magnesium aluminum oxide spinel by a hybrid's calculation of manganese's light (HSE06 ΔSCF on r²SCAN+U's structure, scaled to measurement) -> E$_{em}$(Mn²⁺) 2.39 eV
Cs$_{2}$ZnTi$_{2}$O$_{6}$ [#20] by a hybrid's calculation of manganese's light (HSE06 ΔSCF on r²SCAN+U's structure, scaled to measurement) -> E$_{em}$(Mn²⁺) 2.20 eV
Sr-åkermanite (distrontium magnesium disilicate) [#113] by a hybrid's calculation of manganese's light (HSE06 ΔSCF on r²SCAN+U's structure, scaled to measurement) -> E$_{em}$(Mn²⁺) 2.32 eV
Cs$_{2}$Mg$_{2}$(SO$_{4}$)$_{3}$ [#198] by a hybrid's calculation of manganese's light (HSE06 ΔSCF on r²SCAN+U's structure, scaled to measurement) -> E$_{em}$(Mn²⁺) 2.30 eV
BiCd$_{2}$O$_{2}$(PO$_{4}$) [#62] by a hybrid's calculation of manganese's light (HSE06 ΔSCF on r²SCAN+U's structure, scaled to measurement) -> E$_{em}$(Mn²⁺) 1.52 eV
tricalcium tellurate [#14] by a hybrid's calculation of manganese's light (HSE06 ΔSCF on r²SCAN+U's structure, scaled to measurement) -> E$_{em}$(Mn²⁺) 2.14 eV